Calculated properties

* CrLa2MgO6 (R-3), +1.6% biaxial strain in the (0001) plane: PBEsol+DMFT maximum PM-phase persistent d-shell moment 1.955 μ_B, largest instantaneous d-shell moment m_inst 2.293 μ_B
* clinopyroxene magnesium metagermanate: HSE06 calculated smallest direct band-gap energy E_g,dir 4.73 eV [experimental value: MgGeO3 (Pbca): optical gap = 5.68 eV (polycrystal, 295 K, diffuse reflectance)]
* AlGa5N2P4 (P3m1): PET-OMat-S+D3(BJ) (machine-learned potential) minimum optical phonon frequency ω_min at the Γ point (imaginary modes negative) 48.28 cm-1
* VCuLi2S4 (P-42m): HSE06 average volume per atom 24 Å³/atom
* ZnRhCoV (F-43m): r2SCAN real relative permittivity (n² − k²) at 633 nm 16, imaginary part of the dielectric constant at a wavelength of 633 nm 45
* NbCoNiAl (F-43m), -1% uniaxial strain along [111]: PBEsol+SOC magnetic moment 0.2 Bohr magnetons per atom
* NaCa2InF8 (Pmmm): r2SCAN m_h* (∥ b) 0.97 m_0
* Ag2GeTe2S (Cmc2_1): r²SCAN + spin-orbit coupling (remark: The undoped crystal's own electrons and holes change the coefficient by 10 μV/K or more up to 10¹⁸ per cm³ at 300 K, up to 10¹⁹ at 600 K and up to 10²⁰ at 900 K, and the second set's often at heavier doping and lower temperature too. Those values, of which some even have their sign reversed, hang on the gap, and on giving electrons and holes the same relaxation time. r2SCAN usually makes a gap too narrow. HSE06 gives these bands a gap of 0.62 eV) intrinsic S_aa(600 K) 11 μV/K, intrinsic S_aa(900 K) 72 μV/K, undoped b-axis Seebeck coefficient at 300 K -320 μV/K, undoped b-axis Seebeck coefficient at 600 K -171 μV/K, undoped b-axis Seebeck coefficient at 900 K -91 μV/K
* Hg2Cd3MgS6 (P3m1), +1.6% uniaxial strain along [11-20], other dimensions held: SevenNet-l3i5+D3(BJ) (machine-learned potential) minimum optical phonon frequency ω_min at the Γ point (imaginary modes negative) 19.24 cm-1
* Sn6Bi2Se9 (Cmcm): r²SCAN+rVV10 n(Se 4p) per atom summed over filled states 4.5, Se 4p-band center vs. VBM (occupied states) -3.24 eV
* CdAgCsO2 (Cmme): r2SCAN electric field gradient V_zz at Cs 7.66 ×10²¹ V/m², EFG asymmetry parameter η at the Cs site 0.30, magnitude of the Cs quadrupole coupling constant 0.635 MHz, Cs NQR frequency ν_NQR (highest line) 0.135 MHz, electric field gradient V_zz at Ag -22.6 ×10²¹ V/m², EFG asymmetry parameter η at the Ag site 0.36
* chalcopyrite ZnSnP2 (I-42d): LDA low-frequency dielectric constant 15 [experimental value: static permittivity = 10 (chalcopyrite, 300 K)]
* Co2TlCs3F8 (P-3m1): r²SCAN+U m_e* (∥ ab) 7.3 m_0, electron mass parallel to the c-axis 11 m_0
* ZnIrLa2 (P2_1/m): r2SCAN n(La 5d) per atom summed over filled states 2.4, lanthanum 5d band centre (filled states only, Fermi level at zero) -2.02 eV, n(La 4f) per atom summed over filled states 0.2, lanthanum 4f band centre (filled states only, Fermi level at zero) -1.78 eV, n(Ir 5d) per atom summed over filled states 8.1, iridium 5d band centre (filled states only, Fermi level at zero) -2.47 eV
* K3LaB2O6 (Pnnm): r2SCAN average volume per atom 16 Å³/atom
* TaSi2 (Fddd): r2SCAN longest Ta–X distance (X = first-shell neighbor) 3.252 Å
* ErCaKCl6 (P-31c): r²SCAN+rVV10 n-type DOS effective mass 5.8 m_0, effective density of states in the conduction band at 300 K 3.5e+20 cm⁻³, energy distance from the lowest conduction band to the next 0.00 eV
* OsBi6O12 (R-3): r2SCAN magnitude of the Os spin magnetic moment with spin-orbit coupling 0.77 μ_B
* Ga2TeSe (P4mm): optB88-vdW Debye temperature Θ_D from the average sound velocity 194.6 K
* MoW4Nb (Amm2): PBEsol density of states N(E) averaged over approximately E_F ± 0.2 eV 0.430 states/eV per atom, modulus of rigidity (Hill average) 135.9 GPa, E_VRH 352.9 GPa, Poisson's ratio ν_H in the Hill approximation 0.298, longitudinal wave velocity of the polycrystalline aggregate 5.418 km s⁻¹, transverse wave speed c_T in a polycrystalline solid 2.904 km s⁻¹
* RuCoCaSi2 (I-4m2): r2SCAN B_0 121 GPa
* Pd2TeO6 (P4_2/mnm): r2SCAN average atomic basin volume of palladium from Bader analysis 11.8 Å^3, average atomic basin volume of tellurium from Bader analysis 10.1 Å^3, average atomic basin volume of oxygen from Bader analysis 11.6 Å^3
* Ag3YS3 (R-3): r2SCAN average atomic basin volume of silver from Bader analysis 19.8 Å^3, average atomic basin volume of yttrium from Bader analysis 14.4 Å^3, average atomic basin volume of sulfur from Bader analysis 25.5 Å^3
* SbPF6 (Pm): r²SCAN+rVV10 shifted to the HSE06 gap optical absorption edge at 1 μm⁻¹ (direct transitions only) 6.47 eV, calculated absorption threshold measured from the band-gap energy 0.31 eV, optical absorption edge at 10 μm⁻¹ (direct transitions only) 6.61 eV, optical absorption coefficient for vertical transitions at a wavelength of 589 nm 0.00 per μm, ideal solar cell efficiency for a 0.5 μm thick absorber with direct absorption only 0.0 %
* TiFeBi2O6 (Pm): r²SCAN+U ρ 7.30 g cm⁻³
* ternary skutterudite Co2Ge3Te3, I on the Te site, site 18f at 0.02 0.18 0.33: r²SCAN with HSE06 band edges (remark: further charges may be stable) donor level (+/0) above E_v 1.08 eV, donor level (+/0) below E_c 0.02 eV
* Ag2PtY3 (P-3m1): r2SCAN first-neighbor distance r(Y–Ag) 3.04 Å, first-neighbor distance r(Y–Pt) 3.05 Å
* Ag2Au8Si (Imm2): r2SCAN unscreened Drude plasma energy 5.03 eV, smallest principal Drude plasma energy ħω_p 3.52 eV, plasmonic FOM (−Re ε/Im ε) at 633 nm 1.4, solar absorptance of an opaque sample 26 %, luminous transmittance of a 10 nm thick film 35 %, width of the energy range where the principal components of Re ε differ in sign 0.00 eV
* ZnGe2O5 (C2/c): GAM (remark: doubtful: it includes the strain energy of another functional's geometry) formation energy from the elements -1.4 eV per atom
* MoTiAs2 (Pmc2_1), -1% uniaxial strain along [001]: SOGGA average volume per atom 16 Å³/atom
* Cr4AlSi (P4/mmm): r2SCAN intensity reflection coefficient at 450 nm 55 %, intensity reflection coefficient at 550 nm 52 %, intensity reflection coefficient at 633 nm 50 %, intensity reflection coefficient at 650 nm 50 %
* Ga2Mg3Y (Immm): r2SCAN modulus of elasticity in shear 36 GPa, Young's modulus (Y) 89 GPa